- Cu2O2Sr (I4_1/amd), La(Sr) defect, at the allowed chemical potentials that minimize its formation energy: r²SCAN with HSE06 band edges defect formation energy with EF halfway between the VBM and CBM 1.24 eV
- HoFe2B2 (I4/mmm): r²SCAN (remark: has imaginary modes; without LO-TO splitting) highest-frequency Γ mode without LO–TO splitting 554 1/cm
- CuLaSSe2Sr (Cmcm): r²SCAN and r²SCAN+rVV10 high-frequency dielectric constant 6.60, lattice contribution to the permittivity ε_latt 7.56, index of refraction (n) 2.57, Δn 0.149, normal-incidence reflectivity from ε∞ 0.193, optical polarizability 23.1 Å³ per formula unit
- Rh2Sc3Y (Pmc2_1): r²SCAN C_abs/V of a small sphere in water (400–700 nm) 15 μm²/μm³, C_abs/V of a small sphere in water (700–1350 nm) 5.5 μm²/μm³
- CuInSc (P-62m): r²SCAN shear modulus 51.8 GPa, Young's modulus E 131 GPa, Poisson ratio (ν) 0.27, ρ_calc 6.71 g/cm³, bulk modulus of elasticity 93.1 GPa, elastic anisotropy index Aᵁ 1.8
- O6ScTaZr (P4_2nm), -1.2% (001) biaxial strain: B1WC calculated direct band gap 4.904 eV
- Po6Rb2U3 (C2/m): r²SCAN+rVV10 atomic volume 43.3 Å3/atom
- MnP-type iridium monosilicide (010) (Pnma): r²SCAN workfunction 4.93 eV; vs lab value: IrSi (Pnma): work function 5.08 eV (photoemission in UHV)
- FeMn7 (Fm-3m), vanadium at the Mn position (next to 12 Mn), substituted fraction x = 1/28: PBEsol (remark: doubtful) maximum spin magnetic moment on a single atom 1.229 μB
- holmium nickelate (Pnma): r²SCAN E above hull 0.0 meV/atom, ρ_calc 8.71 g/cm³, non-4f contribution to the total magnetic moment 1 μB per formula unit
- CuAu-ordered copper aluminium diselenide: r²SCAN+rVV10 and r²SCAN largest longitudinal piezoelectric stress constant 0.03 C/m², largest longitudinal piezoelectric modulus d 0.9 pC/N, largest shear piezoelectric strain coefficient 2.1 pC/N, hydrostatic piezoelectric strain coefficient (magnitude) 0.0 pC/N, maximum longitudinal piezoelectric voltage coefficient g33* 12.7 mV m/N, largest squared electromechanical coupling coefficient for thickness vibration 0.0 %
- InPtY2 (110) (P4/mmm), film 5.0 angstroms in thickness: HSE06 (remark: doubtful: it includes the strain energy of another functional's geometry) E_surf 0.95 J/m2
- Fe4InZr (F-43m): r²SCAN shear modulus 57.5 GPa, Young's modulus E 150 GPa, Poisson ratio (ν) 0.30, ρ_calc 8.05 g/cm³, bulk modulus of elasticity 125 GPa, elastic anisotropy index Aᵁ 1.0
- BHgS (P-3m1): r²SCAN+rVV10 ρ_calc 7.75 g/cm³, signed distance to the hull of all other phases (positive above) 36 meV/atom, atomisation energy per atom 3.66 eV/atom, density of states at the Fermi level 0.13 per eV per atom
- Fe2La4Mg3 (P2/m): r²SCAN DOS at the Fermi level 0.82 per eV per atom
- CdSeTe4Zn4 (R3m), under biaxial strain of +2.4% in the (10-10) plane, other dimensions fixed: HISS calculated direct band gap 1.425 eV, strain energy 11.94 meV/atom, mean biaxial stress (tension positive) 2.653 GPa
- CrMn2Ni (Fm-3m): PET-OMat-S (machine-learned potential) atomic volume 12.3 Å3/atom
- theta-aluminium oxide (C2/m), (V(Al)–Ga(Al)) defect complex: r²SCAN (0/−1) defect level above the top of the valence band 0.41 eV, (−1/−2) defect level above the top of the valence band 0.88 eV
- BiTe3Y (P2_1/m): r²SCAN+rVV10 shear modulus 15.3 GPa, Young's modulus E 38.8 GPa, Poisson ratio (ν) 0.27, ρ_calc 6.29 g/cm³, bulk modulus of elasticity 27.5 GPa, elastic anisotropy index Aᵁ 0.43; vs lab value: BiTe3Y (Bi2Te2S type, R-3m): density 6.7 g/cm³ (X-ray density)
- BGeNi4 (P2_1/m): r²SCAN total magnetic moment per atom 0.00 μB per atom
- GaAlNAs (Pmn21): PET-OMAD-S (machine-learned potential) atomic volume 15.5 Å3/atom
- Nb6AlSn (Pm-3), (211) surface: PBEsol workfunction 3.99 eV
- C15H18O5S2 (Cc): r²SCAN+rVV10 E_form -0.23 eV/atom
- CdSnYb (P-62m), free carriers (electrons): r²SCAN + spin-orbit coupling (remark: The undoped crystal's own electrons and holes change the coefficient by 10 μV/K or more up to 10²⁰ per cm³ at 300 K, up to 10²¹ at 600 K and up to 10²¹ at 900 K, and the second set's often at heavier doping and lower temperature too. Those values hang on the overlap, and on giving electrons and holes the same relaxation time. r2SCAN can close a real gap) thermopower at 900 K for a doping level of 1e+18 cm⁻³ -100 μV/K, thermopower at 900 K for a doping level of 1e+19 cm⁻³ -100 μV/K, thermopower at 900 K for a doping level of 1e+20 cm⁻³ -99 μV/K, thermopower at 900 K for a doping level of 1e+21 cm⁻³ -88 μV/K
- Cu3Ni2Zn4 (C2/m): r²SCAN bulk elastic modulus 152 GPa
- Co2FeGaN (P4/mmm): r²SCAN maximum spin moment within an atomic sphere 2.13 μB
- Ag3PSe4 (I-42m): r²SCAN+rVV10 EFG Vzz (P) 0.054 ×10²¹ V/m², EFG asymmetry (P) 0.00, EFG Vzz (Se) 43.5 ×10²¹ V/m², EFG asymmetry (Se) 0.04
- Al2FeTe6Zn (P1): r²SCAN+rVV10 total magnetic moment per atom 0.00 μB per atom
- Bi4Th3 (I-43d): r²SCAN+rVV10 and r²SCAN largest longitudinal piezoelectric stress constant 0.33 C/m², largest longitudinal piezoelectric modulus d 4.4 pC/N, largest shear piezoelectric strain coefficient 7.6 pC/N, hydrostatic piezoelectric strain coefficient (magnitude) 0.0 pC/N, maximum longitudinal piezoelectric voltage coefficient g33* 12.7 mV m/N, largest squared electromechanical coupling coefficient for thickness vibration 0.2 %
- potassium uranate (I4/mmm), under biaxial strain of +3% in the (100) plane, other dimensions fixed: r²SCAN (remark: without LO-TO splitting) highest-frequency Γ mode without LO–TO splitting 678 1/cm
- film of CaIn2P2(0001) on CdAs2(100): r²SCAN+rVV10 with HSE06 band edges valence band step from CdAs2 to CaIn2P2 0.674 eV, conduction band step from CdAs2 to CaIn2P2 0.906 eV
- AgO5PPd (P-1): r²SCAN 24 component of the elastic stiffness tensor in Voigt notation 10.4 GPa, 25 component of the elastic stiffness tensor in Voigt notation 0.1 GPa, 26 component of the elastic stiffness tensor in Voigt notation -23.2 GPa, 34 component of the elastic stiffness tensor in Voigt notation -19.2 GPa, 35 component of the elastic stiffness tensor in Voigt notation -19.9 GPa, 36 component of the elastic stiffness tensor in Voigt notation -11.4 GPa